Computed values

Calculations on Zn4HfY [Pmmm, orthorhombic] with DFT (r2SCAN) yield a Fermi-level density of states g(EF) in the presence of SOC of 0.63 per eV per atom and a cohesive energy including spin-orbit coupling of 2.99 eV atom⁻¹. Calculations on Au3Cs4 [I-43d, cubic] with DFT (r2SCAN) yield an Au 5d partial density of states at the Fermi level per eV per Au atom of 0.014. With DFT (PBEsol), we obtain for SrKCO3F [P-6m2, hexagonal] a theoretical minimum direct band gap of 4.161 eV. In experiments on it, the optical gap is 6.36 eV (single crystal, UV transmission cut-off wavelength). Calculations on SnAgTeO6 [C2/c, monoclinic] (at 300 kelvin) with DFT (r2SCAN) yield an a-axis κph within one 100 nm crystallite of 6.4 W m-1 K-1, a κL along b in a single 100 nm grain of 5.3 W m-1 K-1 and a lattice thermal conductivity along the c axis within a single 100 nm grain of 2.5 W m-1 K-1. With r2SCAN+rVV10 with HSE06 band edges, we obtain for F_Te in ZnCdTe2 [I-42d, tetragonal] (growth conditions giving the lowest defect formation energy) a formation energy for EF in the middle of the band gap of 1.64 eV. Calculations on Mn2Pt5Ge [Pbam] with DFT (r2SCAN) yield a number of 3d electrons per manganese atom in filled states of 5.5, an EF-referenced center of mass of the occupied Mn 3d partial DOS of -3.14 eV, a number of 5d electrons per platinum atom in filled states of 9.1, an EF-referenced center of mass of the occupied Pt 5d partial DOS of -3.73 eV, a number of 4s electrons per germanium atom in filled states of 1.4 and an EF-referenced center of mass of the occupied Ge 4s partial DOS of -10.13 eV. With DFT (r2SCAN), we obtain for GaZn2Ir2NiZr3 [Amm2, orthorhombic] a minimum nickel–gallium bond distance d_min of 2.43 Å, a minimum nickel–zinc bond distance d_min of 2.49 Å, a minimum iridium–zinc bond distance d_min of 2.72 Å and a minimum zirconium–iridium bond distance d_min of 2.76 Å. With DFT (r2SCAN), we obtain for Th2Pd [I4/mcm] a principal EFG component Vzz at the Th site of -40.1 ×10²¹ V/m², an electric field gradient asymmetry η at the thorium nucleus of 0.36, a magnitude of CQ(Th) of 3017 MHz, a highest NQR transition frequency for Th of 884 MHz, a principal EFG component Vzz at the Pd site of -5.37 ×10²¹ V/m² and an electric field gradient asymmetry η at the palladium nucleus of 0.00. With DFT (r2SCAN), we obtain for Al5Y4Si2 [P2/m, monoclinic] a theoretical bandgap of 0.00 eV. Calculations on Rh6Ti2H [Fm-3m, cubic] with DFT (r2SCAN) yield a CIELAB lightness L* of 84, a color coordinate a* of 4, a b* of -5 and a C* of 6. Calculations on Nb5Sc [Cmmm, orthorhombic] with DFT (r2SCAN) yield a worst-axis ρ0λ of 9.86 ×10⁻¹⁶ Ω m². With r2SCAN+rVV10, we obtain for Er2HoNa3Te6 [C2/m, monoclinic] a density-of-states mass of conduction electrons of 1.3 mₑ, a conduction-band effective DOS at 300 K of 3.6e+19 cm⁻³, a spacing of the two lowest CBs of 0.31 eV, an effective mass of holes of 0.50 mₑ, a hole DOS effective mass of 1.0 mₑ and an effective density of states at the valence band edge at 300 K of 2.6e+19 cm⁻³. With r2SCAN+rVV10, we obtain for C17H14ClNO [P2_1, monoclinic] an E_f of -0.04 eV atom⁻¹. Calculations on tetragonal LiNH2 with DFT (r2SCAN) yield an optical dielectric constant of 2.60, an ε_ion of 3.65, a RI of 1.61, a birefringence Δn of 0.012, a below-bandgap Fresnel reflectance of 0.055 and a clamped-ion polarisability of 2.60 Å³ per formula unit. With r2SCAN+U, we obtain for NaSrTiF6 [P212121] a magnetic polarization J of 0.088 T. With DFT (r2SCAN), we obtain for CoHfGe2 [P4/nmm, tetragonal] an average volume per atom of 15.8 Å³ per atom. With r2SCAN+U shifted to the HSE06 gap, we obtain for spinel Fe2ZnO4 a long-wavelength refractive index of 2.15, an optical dielectric constant of 4.64, a RI at 589 nm of 2.25, an Abbe no. of 14, an E_onset (direct absorption, α = 1/μm) of 3.08 eV and a theoretical onset–gap separation (E_onset − E_gap) of 0.24 eV. As measured, it has a refractive index of 2.36 (franklinite, at 589 nm). With r2SCAN+rVV10 with HSE06 band edges, we obtain for P21/c As2Se3(010) on F-43m ScNiBi(110) a valence band discontinuity ΔEv (positive if higher in As2Se3) of -1.17 eV and a conduction band discontinuity ΔEc (positive if higher in As2Se3) of 0.59 eV. Calculations on Rh2BaAsP [Cmcm, orthorhombic] with DFT (r2SCAN) yield a reflectance trough wavelength of 490 nm and a reflectance at the dip minimum of 35 %. With r2SCAN+U, we obtain for MnAcGeO5 [C2/c, monoclinic] a modulus of the Mn atomic spin moment with SO coupling of 3.23 μB. With r2SCAN+U, we obtain for NpAg3Cl7 [Cm, monoclinic] an energy above the convex hull of 46 meV/atom and a ρ_calc of 4.24 g cm⁻³. Calculations on C16H12N4O4Zn [C2/c, monoclinic] with r2SCAN+rVV10 yield a K/μ of 3.03, a longitudinal acoustic velocity of 4.60 km s⁻¹, a transverse speed of sound of 2.20 km s⁻¹, a Debye sound velocity vD of 2.48 km s⁻¹, a Debye characteristic temperature of 343 K and a κph,min of 1.1 W m-1 K-1. With r2SCAN + SOC, we obtain for n-type conduction in CdMg2Te3 [Cc, monoclinic] a thermopower S with 1e+18 carriers/cm³ at 900 K of -425 uV/K, a thermopower S with 1e+19 carriers/cm³ at 900 K of -235 uV/K and a thermopower S with 1e+20 carriers/cm³ at 900 K of -100 uV/K. With DFT (r2SCAN), we obtain for MgSiF6(100) surface [Fm-3m, cubic] a surface ionization energy of 9.97 eV.